CuGe2SiAs4 (Fmm2); r2SCAN; formation energy: -0.01 eV/atom
stannite copper manganese tin sulfide; PET-OMat-S (machine-learned potential); volume: 20.6 Å³/atom
V5CrFe2 (I4/mmm, No. 139); r2SCAN; unscreened plasma energy of free electrons: 4.66 eV; least unscreened plasma energy over polarisations: 4.53 eV; lowest plasmon: 10.83 eV; sunlight absorbed by an opaque piece: 40 %; daylight through a 10 nm film: 14 %; width of hyperbolic range: 0.00 eV
Sr2Cu4SbAs3 (P-4m2, No. 115); r2SCAN; mean interband ε2 from 800 to 2500 nm: 14
La2YGa2 (P4/mbm); r2SCAN; field gradient Vzz (Ga): -2.09 ×10²¹ V/m²; field gradient's asymmetry (Ga): 0.53; quadrupole coupling size (Ga): 8.65 MHz; highest NQR line (Ga): 4.52 MHz
double perovskite LiLa2TaO6, holes; HSE06 with spin–orbit coupling; Seebeck coefficient at 300 K (doping 1e+18 per cm³): 778 μV/K; Seebeck coefficient at 300 K (doping 1e+19 per cm³): 579 μV/K; Seebeck coefficient at 300 K (doping 1e+20 per cm³): 381 μV/K; Seebeck coefficient at 300 K (doping 1e+21 per cm³): 185 μV/K
CaLaMgAg (P4mm, No. 99); r2SCAN; plasma frequency: 3.45 eV; rms Fermi velocity: 4.26 ×10⁵ m/s; resistivity times mean free path: 19.1 ×10⁻¹⁶ Ω m²; lowest plasma frequency: 2.49 eV; highest plasma frequency: 3.84 eV; resistivity times mean free path along best axis: 15.2 ×10⁻¹⁶ Ω m²
FrLiHgS2 (I-4m2, No. 119), using the FrLiHgSe2 cell parameters; HSE06; calculated smallest direct gap: 1.847 eV; median energy of the optical transitions: 6.583 eV
La6Ru2Ag (C2/m, No. 12); r2SCAN; resistivity times mean free path along worst axis: 31.7 ×10⁻¹⁶ Ω m²
Zn2Ge2AsP3 (C2, No. 5), point defect Fe_Zn, optimal growth conditions for forming the defect; r2SCAN with HSE06 band edges; formation energy with Fermi level in mid gap: 1.11 eV
C8H5ClN4 (P-1), at 1.5 GPa; LDA; mean electron effective mass: 1.80 m_e
Zr3AlN (010)/CaIn2P2 (0001) junction; r2SCAN+rVV10 (remark: this method failed a lab check: work of separation); work of separation: 2.82 J/m²
Fr2VAs2 (Ibam, No. 72); r2SCAN with spin–orbit coupling; magnetic anisotropy constant: 0.28 MJ/m³; magnetic anisotropy energy: 0.32 meV per magnetic atom
GeS2 (I-42d), -1.2% uniaxial strain along [110]; MACE-MPA-0 (machine-learned potential); volume: 25.2 Å³/atom; vs measured: unstrained GeS2 (I-42d): volume = 22.88 Å³/atom (diffraction)
Te4AsP3Se2 (Cm, No. 8); rVV10; lowest optical phonon at the zone centre (negative if imaginary): 22.16 cm⁻¹
La2Sn2O5S2 (I4/mmm, No. 139); HSE06; calculated least direct gap: 1.67 eV; calculated band gap with spin-orbit coupling: 1.59 eV
1L PbI2 on an In (001) electrode; r2SCAN+rVV10; unrelaxed work of separation: 0.238 J/m²; spacing: 3.56 Å; work function of the contact: 4.00 eV; change of vacuum level on adding the sheet: -0.0880 eV
MgZnZrO4 (Imma), at 600 K; r2SCAN; cubic forces at classical thermal displacements percent of harmonic: 24; four phonon percent of heat carrying phonons scattering: 10; tunnelling percent of conductivity: 13
Ba2IrPtZn6 (Fm-3m, No. 225); r2SCAN; mean Bader charge (Ba): 1.30 e; mean Bader charge (Ir): -1.42 e; mean Bader charge (Pt): -1.46 e; mean Bader charge (Zn): 0.05 e
Cu2ScAlO4 (P-3m1), at 600 K; r2SCAN; lattice thermal conductivity: 8.0 W/(m K); isotopically pure lattice thermal conductivity: 8.1 W/(m K); lattice thermal conductivity in 100 nm grains: 6.0 W/(m K); lattice thermal diffusivity: 2.4 mm²/s; isochoric heat capacity: 3.38 MJ/(m³ K); heat capacity weighted anharmonic linewidth percent of frequency: 5.2
SrLa3Au4 (P4/mmm, No. 123); r2SCAN; volume: 27.0 Å³/atom
SrLuGe4N7 (P63mc, No. 186); r2SCAN; energy above hull: 0.0 meV/atom; cohesive energy: 4.95 eV/atom; density: 6.38 g/cm³
Rb2Ag4S3 (C2/m, No. 12), point defect H_i, optimal growth conditions for forming the defect; r2SCAN with HSE06 band edges; formation energy with Fermi level in mid gap: 1.15 eV
ScW4O12 (C2/m, No. 12); r2SCAN+U; electrons per atom (filled shells, Sc 3d): 1.1; band centre from the Fermi level (filled shells, Sc 3d): -5.68 eV; electrons per atom (filled shells, W 5d): 3.2; band centre from the Fermi level (filled shells, W 5d): -6.16 eV; electrons per atom (filled shells, O 2p): 4.9; band centre from the Fermi level (filled shells, O 2p): -5.45 eV
Ga7AlTeSe7 (P3m1, No. 156), under uniaxial strain of +0.5% in the [1-100] direction; r2SCAN+D3(BJ); volume: 25.3 Å³/atom
La5O2NS4 (C2/m), C on O's site, site 4i at 0.5 0 0.09; HSE06; transition level above valence band (-1/-2): 1.62 eV; transition level below conduction band (-1/-2): 0.65 eV
KFePuS3 (P21/m, No. 11); HSE06; calculated band gap: 1.40 eV
SrF (P4/nmm); r2SCAN+rVV10; cohesive energy: 4.59 eV/atom; density: 3.32 g/cm³
BiO2 (100)/Rb2Se (110) junction; r2SCAN+rVV10; work of separation: 0.77 J/m²; shortest distance across: 2.64 Å; interface dipole: 0.45 eV
WPtCu (I4mm, No. 107); HSEsol; calculated band gap: 0.00 eV
Hf3Mn2Si3 (Cmcm, No. 63); r2SCAN; shear modulus: 90.4 GPa; Young's modulus: 222 GPa; Poisson ratio: 0.23; density: 9.48 g/cm³; hydrostatic bulk modulus: 135 GPa; universal anisotropy index: 0.71
T2-MgAl2C2 (P-3m1, No. 164), point defect Be_Al, optimal growth conditions for forming the defect; r2SCAN with HSE06 band edges; formation energy with Fermi level in mid gap: 0.49 eV